- C9H14O6 (P21, No. 4): r²SCAN+rVV10 a-axis hole effective mass 5.6 m_0, hole effective mass along the b axis 8.2 m_0
- LiBa2ReN4 (P21/m), (100) surface, ending in 2 N over Ba: r²SCAN E − E_VBM of occupied surface states 0.48 eV, direction-averaged surface stress (tensile positive) 0.8 N/m
- cadmium tin fluoride (CdSnF6) (P312, No. 149): r²SCAN lowest Γ-point phonon frequency excluding acoustic modes (imaginary reported as negative) 80.64 cm-1, mean high-frequency relative permittivity 2.241, directionally averaged long-wavelength refractive index 1.497, n_e − n_o 0.025
- bilayer with PtSSe on top of PtS2: r²SCAN+rVV10 with HSE06 band edges E_c(PtSSe) - E_c(PtS2) 0.290 eV
- lanthanum palladium platinum phosphide (La2Pd2Pt4P) (I4/mmm, No. 139): r²SCAN E_f -1.0 eV/atom
- ScZn2SbO6 (R3, No. 146), n-type carriers: r²SCAN+SOC absolute Seebeck coefficient S(T = 600 K) at doping level N = 1e+18 cm⁻³ -447 μV K⁻¹, absolute Seebeck coefficient S(T = 600 K) at doping level N = 1e+19 cm⁻³ -254 μV K⁻¹, absolute Seebeck coefficient S(T = 600 K) at doping level N = 1e+20 cm⁻³ -94 μV K⁻¹
- C18H16Cl2N4Pd (P-1): r²SCAN+rVV10 minimum H–C interatomic distance 1.07 Å, minimum N–C interatomic distance 1.32 Å, nearest-neighbour spacing d(C–C) 1.36 Å, minimum N–Pd interatomic distance 2.01 Å, minimum Pd–Cl interatomic distance 2.31 Å
- monoclinic C3S (Cm, No. 8): r²SCAN Bader volume averaged over Ca sites 12.1 Å3, Bader volume averaged over Si sites 2.8 Å3, Bader volume averaged over O sites 16.0 Å3
- Ag3CrF6 (R-3c): r²SCAN+U and HSE06 high-frequency dielectric constant 2.68, lattice contribution to the static dielectric constant 4.38, real part of the refractive index 1.64, refractive index anisotropy (Δn) 0.051, below-bandgap Fresnel reflectance 0.058, electronic contribution to the polarizability 12.4 Å³ per formula unit
- NiCr5O9 (P-3): r²SCAN+U band-gap shift per unit pressure -4.2 meV/GPa, theoretical V(dE_g/dV) 0.94 eV, theoretical slope of the minimum direct gap vs. ln(V/V_0) 1.32 eV, slope of ln(magnetic moment) vs. ln(volume) 0.28, incompressibility K 224 GPa
- WBaPO6 (P312, No. 149): MACE-MPA-0 (machine-learned potential) K_0 103 GPa
- HfCdAg2S2Te2 (Fmm2, No. 42): r²SCAN D_calc 5.975 g/cm^3, average nearest-neighbor distance ⟨d_NN⟩ 2.549 Å, a-axis lattice constant 8.523 Å, unit-cell parameter b 8.865 Å, unit cell dimension c 12.15 Å, ⟨d⟩ from the Hf site to its 2 NNs 2.408 Å
- Ca5Au2 intermetallic (C2/c, No. 15): r²SCAN absorption cross section per unit volume of a small sphere in water from 400 to 700 nm 55 μm²/μm³, absorption cross section per unit volume of a small sphere in water from 700 to 1350 nm 6.8 μm²/μm³
- PN2H (P212121), holes: r²SCAN+SOC absolute Seebeck coefficient S(T = 600 K) at doping level N = 1e+18 cm⁻³ 636 μV K⁻¹, absolute Seebeck coefficient S(T = 600 K) at doping level N = 1e+19 cm⁻³ 438 μV K⁻¹, absolute Seebeck coefficient S(T = 600 K) at doping level N = 1e+20 cm⁻³ 246 μV K⁻¹, absolute Seebeck coefficient S(T = 600 K) at doping level N = 1e+21 cm⁻³ 94 μV K⁻¹
- ordered Mg0.5Cd0.5S (P3m1, No. 156), hole transport: r²SCAN+SOC absolute Seebeck coefficient S(T = 900 K) at doping level N = 1e+18 cm⁻³ 747 μV K⁻¹, absolute Seebeck coefficient S(T = 900 K) at doping level N = 1e+19 cm⁻³ 549 μV K⁻¹, absolute Seebeck coefficient S(T = 900 K) at doping level N = 1e+20 cm⁻³ 352 μV K⁻¹, absolute Seebeck coefficient S(T = 900 K) at doping level N = 1e+21 cm⁻³ 165 μV K⁻¹
- Ca2PdAg (P21/m): r²SCAN Bader partial charge averaged over Ca sites 1.35 e, Bader partial charge averaged over Pd sites -1.57 e, Bader partial charge averaged over Ag sites -1.14 e
- plutonium(IV) fluoride (Fmmm, No. 69): r²SCAN+rVV10 V/N 13 Å^3/atom
- silver chromium oxide (Ag3CrO6) (Cmc21, No. 36): r²SCAN N(E_F) 0.24 per eV per atom
- sodium lead technetium fluoride (Na2PbTcF8) (P2/m, No. 10): r²SCAN ΔE_hull 75 meV per atom, E_coh 4.18 eV/atom, D_calc 4.79 g/cm^3, formation energy E_f calculated with spin–orbit coupling (SOC) -2.630 eV/atom
- wurtzite beryllium monoxide, N_O center: r²SCAN with HSE06 band edges 0–0 transition energy for electron capture starting from charge state 0 6.74 eV, ⟨ħω⟩ (e⁻ capture, initial q = 0) 108 meV, PL peak position for radiative electron capture by the 0 charge state 5.28 eV
- SnF4(001)/NaCl(100) interface: r²SCAN+rVV10 work of separation W_sep 0.325 J/m², minimum distance across the interface d_min 2.28 Å, interface dipole (ID) 0.0658 eV
- CaLaRhPt intermetallic (Amm2, No. 38): r²SCAN occupation n_5d per La atom 2.2, barycentre of the filled part of the La 5d band referenced to the Fermi energy -2.15 eV, occupation n_4f per La atom 0.2, barycentre of the filled part of the La 4f band referenced to the Fermi energy -1.59 eV, occupation n_4d per Rh atom 8.6, barycentre of the filled part of the Rh 4d band referenced to the Fermi energy -1.72 eV
- nickel iridium silicide (Ni2IrSi) (P4/mmm, No. 123): r²SCAN Bader partial charge averaged over Ni sites 0.09 e, Bader partial charge averaged over Ir sites -1.05 e, Bader partial charge averaged over Si sites 0.88 e
- Y3Pd2Au intermetallic (P21/m, No. 11): r²SCAN G 27.8 GPa, modulus of elasticity 75.5 GPa, Poisson ratio (ν) 0.36, D_calc 8.20 g/cm^3, incompressibility K 89.2 GPa, A^U 0.24
- Ba2ZnBi2(110)/rhombohedral InSe(0001) interface: r²SCAN+rVV10 work of separation W_sep 0.365 J/m², minimum distance across the interface d_min 3.29 Å, interface dipole (ID) -1.58 eV
- Fe3Sr2O3S2 (Pbam, No. 55): r²SCAN shifted to the HSE06 gap refractive index along the a axis at 589 nm 2.44, n_b(589 nm) 2.40, refractive index n in the crystallographic c direction at λ = 589 nm 2.39
- C12H13BrO2 (C2, No. 5): r²SCAN+rVV10 ΔE_hull 172 meV per atom, E_coh 4.83 eV/atom, D_calc 1.68 g/cm^3
- nickel rhodium copper antimonide (NiRhCuSb) (F-43m, No. 216): r²SCAN Bader volume averaged over Ni sites 11.8 Å3, Bader volume averaged over Rh sites 16.1 Å3, Bader volume averaged over Cu sites 11.2 Å3, Bader volume averaged over Sb sites 16.8 Å3
- MnCaSi2O6 (R-3, No. 148), under uniaxial strain of -2% in the [11-20] direction: SevenNet-l3i5 (machine-learned potential) V/N 13 Å^3/atom; vs lab value: unstrained MnCaSi2O6 (C2/c): volume 11.48 Å³/atom (diffraction)
- cesium gallium titanium bromide (Cs2GaTiBr6) (Immm, No. 71): HSE06 maximum absolute site-projected moment within Ti spheres 0.88 Bohr magnetons
- AgCuAl6 (P4/mmm): MACE-MPA-0 (machine-learned potential) stiffness matrix element C44 10.00 GPa, Poisson's ratio (Voigt–Reuss–Hill average) 0.417, v_L (polycrystal) 4.907 km/s, polycrystalline shear wave velocity 1.853 km/s, Debye temperature from elastic constants 249.1 K
- lanthanum scandium platinum silicide (LaScPt2Si2) (P-3m1, No. 164), (10-10) facet, top layer LaSc, then PtSi: r²SCAN electron work function 2.6 eV